First-principles data

Crystal, Symmetry, Case, Method, Remark, Result, measured
cubic NiP2, Pa-3, -, DFT (r2SCAN), "metallic, and in good metals electrons carry most of the heat", "bulk modulus divided by modulus of rigidity 1.30; longitudinal elastic wave velocity (vl) 7.99 km s⁻¹; sound velocity vT (shear mode) 4.93 km s⁻¹; Debye sound velocity vD 5.43 km s⁻¹; θD 681 K; κL,min 1.8 W m⁻¹ K⁻¹", -
Rb2CdGeTe4, I-42m, -, hybrid DFT (HSE06), -, theoretical band-gap energy 1.52 eV, -
IrNiCu4, "P4/mmm, No. 123", -, DFT (LDA), -, E_f 0.10 eV per atom, -
RaSnF6, R-3, "neutral F vacancy, 24-atom cell, from the pure elements", r2SCAN+D3(BJ), -, formation energy E_f 5.02 eV, -
KBiW2O8, C2/c, -, DFT (r2SCAN), -, energy above hull (E_hull) 0.0 meV atom⁻¹; atomization energy per atom 5.67 eV per atom; mass density 7.46 g/cm³; formation energy with SOC -2.135 eV per atom, "density = 7.51 g/cm³ (single crystal, calculated from the unit cell, X-ray density)"
Ca2IrSi, R3m, -, PBEsol + SOC, -, superconducting gap parameter Δ 0.25 meV; superconducting gap spread 110 %; superconducting London penetration depth 64 nm; ξ 230 nm; electronic specific heat coefficient γ including electron-phonon enhancement 12 mJ/(K² mol of formula units); spin-summed Fermi-level DOS 0.82 per eV per atom, -
Ba2Cd2O2SeTe, "P3m1, No. 156", on the lattice of Ba2Zn2O2SeTe, DFT-PBEsol, doubtful, average ε∞ 6.092; long-wavelength refractive index n∞ averaged over polarisation directions 2.468, -
marrite (AgPbAsS3), -, Tl atom occupying a Pb lattice site (TlPb), r2SCAN with HSE06 band edges, -, unpaired electron number in the q = +1 state 0.00; unpaired electron number in the q = 0 state 1; unpaired electron number in the q = -1 state 0.00, -
β-MgAgSb, -, +0.75% biaxial strain in the (100) plane, hybrid DFT (HSE06), without LO-TO splitting, highest optical phonon frequency at Γ 204 cm⁻¹, -
AgCd2InS4, "Pmn2_1, No. 31", "temperature: 600, bands: hse06, carriers: holes, doping: 19", phonons at Γ and the response to a field (r2SCAN+rVV10), -, εs (AMSET input) 8.9; effective POP energy 35 meV, -
K3BiAs6Se12, "P-3, No. 147", -, hybrid DFT (HSE06), -, lattice parameter a 9.874 Å; lattice parameter c 8.054 Å; mass density 4.208 g/cm³; mean nearest-neighbor separation 2.559 Å, "a = 9.748, c = 7.652 Å (single crystal)"
Sr2Ti2O5, P4/mmm, -, DFT (r2SCAN), -, nearest-neighbour bond length d(Ti–O) 1.95 Å; nearest-neighbour bond length d(Sr–O) 2.64 Å, -
double perovskite Sr2TbRuO6, -, -, DFT (r2SCAN), 4f levels left out, energy above hull (E_hull) 0.0 meV atom⁻¹; mass density 6.40 g/cm³; net moment of the non-4f electrons 0.00 μB per formula unit, -
CdGa4Bi4Te, "R3m, No. 160", "+3% biaxial strain in the (11-20) plane, other dimensions held", OFR2, -, theoretical band-gap energy 0.00 eV, -
MgGaAl14, "Amm2, No. 38", -, DFT (r2SCAN), -, "ħω_p (intraband, unscreened) 9.38 eV; lowest unscreened intraband plasma energy over electric-field directions 9.02 eV; lowest bulk plasmon energy 15.42 eV; plasmonic quality factor −ε1/ε2 at 633 nm 3.5; solar absorptance at zero transmittance 7 %; visible light transmittance of a 10 nm film 8 %", -
LiNbO3-type ZnGeO3, R3c, electrons, r2SCAN + SOC, -, peak thermoelectric power factor per relaxation time at 300 K 2.1 ×10¹⁰ W/(m K² s); peak thermoelectric power factor per relaxation time at 600 K 5.7 ×10¹⁰ W/(m K² s); peak thermoelectric power factor per relaxation time at 900 K 10 ×10¹⁰ W/(m K² s), -
In3TiCu2O6, "C2/m, No. 12", -, WC, doubtful, magnetization M 0.05 Bohr magnetons per atom, -
Mo2TiZr2N5, "R3m, No. 160", -, DFT-PBEsol, -, E_f -1.29 eV per atom, -
SiTe, Pnma, -, HSE06+D3, -, theoretical minimum direct band gap 0.36 eV; bandgap calculated with spin–orbit coupling (SOC) 0.24 eV; mass density 5.15 g/cm³; energy relative to competing phases 225 meV atom⁻¹, "SiTe (amorphous): optical gap = 1.24 eV (mobility edge to mobility edge transition, pump-probe reflectivity)"
GaHfF7, "Pmna, No. 53", -, r2SCAN+rVV10, -, magnetization M 0.00 Bohr magnetons per atom, -
Zn2MnTa2O8, "C2/c, No. 15", -, r2SCAN+U, -, electric field gradient Vzz at Zn 6.99 ×10²¹ V/m²; EFG asymmetry parameter η at the Zn site 0.31; Zn quadrupolar coupling magnitude 20.6 MHz; highest nuclear quadrupole resonance frequency of zinc 6.08 MHz; electric field gradient Vzz at Mn -1.11 ×10²¹ V/m²; EFG asymmetry parameter η at the Mn site 0.67, -
La7Sc8ThO24, "P1, No. 1", -, DFT (r2SCAN), the magnetic order is undecided, largest local moment 0.29 Bohr magnetons; magnetization 0.02 T, -
Ba2BiAsO2Te3, Cm, -, DFT-PBEsol, -, E_f -1.39 eV per atom, -
Ba2ZnN2, "I4/mmm, No. 139", -, hybrid DFT (HSE06), -, theoretical band-gap energy 1.28 eV, -